{"formula": "lanthanum aluminum tungsten oxide LaAlWO6", "sg": "P312", "case": "positive charge carriers (holes)", "xc": "r2SCAN with spin–orbit coupling", "highest power factor over relaxation time (300 K) [×10¹⁰ W/(m K² s)]": 15, "highest power factor over relaxation time (600 K) [×10¹⁰ W/(m K² s)]": 28, "highest power factor over relaxation time (900 K) [×10¹⁰ W/(m K² s)]": 33}
{"formula": "nickel vanadium bromide NiVBr6", "sg": "P-31m", "xc": "r2SCAN+U+rVV10", "electron density of states mass [m_e]": 5.7, "effective density of conduction states at 300 K [per cm³]": 3.4e+20, "distance to the next conduction band of its spin [eV]": 0.00, "distance to the conduction bottom of the other spin [eV]": 1.19, "hole mass [m_e]": 1.7, "hole density of states mass [m_e]": 2.2}
{"formula": "intermetallic TiNiRuPt", "sg": "Pmmm", "xc": "r2SCAN", "field gradient Vzz (Ti) [×10²¹ V/m²]": -1.12, "field gradient's asymmetry (Ti)": 0.60, "quadrupole coupling size (Ti) [MHz]": 6.71, "highest NQR line (Ti) [MHz]": 1.38, "field gradient Vzz (Ni) [×10²¹ V/m²]": -0.98}
{"formula": "CaCuAs", "sg": "P63/mmc", "xc": "PBEsol", "density [g/cm³]": 5.098, "mean distance to the nearest neighbour [Å]": 2.623, "lattice constant a [Å]": 4.137, "lattice constant c [Å]": 7.846, "mean distance from the Cu site to its 3 nearest neighbours [Å]": 2.389, "observed": "a = 4.184 Å (X-ray diffraction)"}
{"formula": "Si3As4", "sg": "P21/m", "case": "temperature: 300", "xc": "Boltzmann equation in the hybrid HSE06", "mean lattice thermal conductivity at 300 K by the Boltzmann equation in HSE06 [W/(m K)]": 14.66, "lattice thermal conductivity in HSE06 at 300 K in the worst direction [W/(m K)]": 1.81, "ratio of the lattice thermal conductivity in HSE06 at 300 K in the best direction to that in the worst": 18.1, "mean width of the phonons, as a share of their frequency, in HSE06 at 300 K [%]": 0.3, "share of the lattice thermal conductivity that is tunnelling between modes at 300 K by the Boltzmann equation in HSE06 [%]": 0.52}
{"formula": "strontium vanadium oxide Sr2V3O9", "sg": "Cc", "xc": "r2SCAN+U", "elastic constant (C46) [GPa]": -8.1}
{"formula": "intermetallic LiPt5Cu3", "sg": "P-3m1", "xc": "PBEsol", "volume [Å³/atom]": 13.6}
{"formula": "Sr2InSbO6", "sg": "C2/m", "xc": "r2SCAN", "remark": "has imaginary modes", "most imaginary phonon frequency [cm-1]": -71, "highest phonon frequency [cm-1]": 755}
{"formula": "MgZnSeS", "sg": "P3m1", "xc": "r2SCAN", "electron density of states mass [m_e]": 0.18, "effective density of conduction states at 300 K [per cm³]": 2e+18, "distance to the next conduction band [eV]": 1.34, "hole mass [m_e]": 0.96, "hole density of states mass [m_e]": 2.0, "effective density of valence states at 300 K [per cm³]": 7.3e+19}
{"formula": "C9H13CuIN9S3", "sg": "P-1", "xc": "r2SCAN+rVV10", "energy of formation [eV/atom]": -0.01}
{"formula": "intermetallic Cs3Hg4(40-1) surface", "sg": "C2/m", "xc": "r2SCAN+rVV10", "surface energy [J/m2]": 0.24}
{"formula": "LaBiO4", "sg": "C2/c", "case": "holes", "xc": "r2SCAN with spin–orbit coupling", "remark": "The undoped crystal's own electrons and holes change the coefficient by 10 μV/K or more up to 10¹⁸ per cm³ at 900 K, and the second set's often at heavier doping and lower temperature too. Those values hang on the gap, and on giving electrons and holes the same relaxation time. r2SCAN usually makes a gap too narrow. HSE06 gives these bands a gap of 2.49 eV", "Seebeck coefficient at 900 K (doping 1e+18 per cm³) [μV/K]": 853, "Seebeck coefficient at 900 K (doping 1e+19 per cm³) [μV/K]": 682, "Seebeck coefficient at 900 K (doping 1e+20 per cm³) [μV/K]": 484, "Seebeck coefficient at 900 K (doping 1e+21 per cm³) [μV/K]": 288}
{"formula": "intermetallic Tm2CoIn8", "sg": "P4/mmm", "xc": "r2SCAN", "energy of formation [eV/atom]": -0.35}
{"formula": "RbGeSbTe3", "sg": "P21/m", "xc": "r2SCAN+rVV10", "quadrupole coupling size (Ge) [MHz]": 32.4, "highest NQR line (Ge) [MHz]": 5.38, "field gradient Vzz (Sb) [×10²¹ V/m²]": 2.38, "field gradient's asymmetry (Sb)": 0.81, "quadrupole coupling size (Sb) [MHz]": 31.3, "highest NQR line (Sb) [MHz]": 8.53}
{"formula": "intermetallic IrPd", "sg": "P4/mmm", "xc": "N12", "bulk modulus [GPa]": 268}
{"formula": "Tc(HF2)F4", "sg": "P-1", "xc": "r2SCAN+rVV10 shifted to the HSE06 gap", "calculated onset above band gap [eV]": 0.06, "onset of direct absorption at 10 per μm [eV]": 5.41, "direct absorption at 589 nm [per μm]": 0.00, "efficiency of an ideal solar cell 0.5 μm thick by direct absorption [%]": 7.2}
{"formula": "intermetallic Mg5Pt3", "sg": "C2/m", "xc": "r2SCAN", "absorption of a small sphere in water (400 to 700 nm) [μm²/μm³]": 23, "absorption of a small sphere in water (700 to 1350 nm) [μm²/μm³]": 3.7}
{"formula": "sodium mercury phosphide Na4HgP2", "sg": "R-3m", "case": "Na-on-Hg antisite defect (Na_{Hg}), defect formation energy minimized over growth conditions", "xc": "r2SCAN+rVV10 with HSE06 band edges", "remark": "further charges may be stable", "formation energy with Fermi level at valence band top (charge 0) [eV]": 1.34, "formation energy with Fermi level at valence band top (charge -1) [eV]": 2.00}
{"formula": "intermetallic La2Rh2Al", "sg": "C2/c", "xc": "r2SCAN", "states at the Fermi level per eV per atom of its element (La 5d)": 0.49, "states at the Fermi level per eV per atom of its element (La 4f)": 0.052, "states at the Fermi level per eV per atom of its element (Rh 4d)": 0.22, "states at the Fermi level per eV per atom of its element (Al 3p)": 0.34}
{"formula": "Ba2CeCu2S5", "sg": "C2/m", "xc": "r2SCAN", "energy above hull [meV/atom]": 0.0, "cohesive energy [eV/atom]": 4.83, "density [g/cm³]": 4.95}
{"formula": "copper titanium sulfide Cu2TiS4", "sg": "Imma", "case": "(101) face, half a plane of S termination above S", "xc": "r2SCAN", "work function [eV]": 5.78}
{"formula": "CaBiCuS3", "sg": "P21/m", "xc": "r2SCAN", "highest phonon frequency [cm-1]": 293, "highest longitudinal phonon frequency at gamma [cm-1]": 289, "mean phonon frequency [cm-1]": 156, "Debye temperature of the mean phonon frequency [K]": 300, "widest phonon gap [cm-1]": 0, "zero point energy [meV/atom]": 29.1}
{"formula": "Na2LiPuBr6", "sg": "R3", "xc": "r2SCAN+U", "site moments (Pu) [μB]": 4.80}
{"formula": "TiMoSi3C5", "sg": "P3m1", "case": "+2% (0001) biaxial strain", "xc": "PBEsol", "lowest optical phonon at the zone centre (negative if imaginary) [cm⁻¹]": 80.98}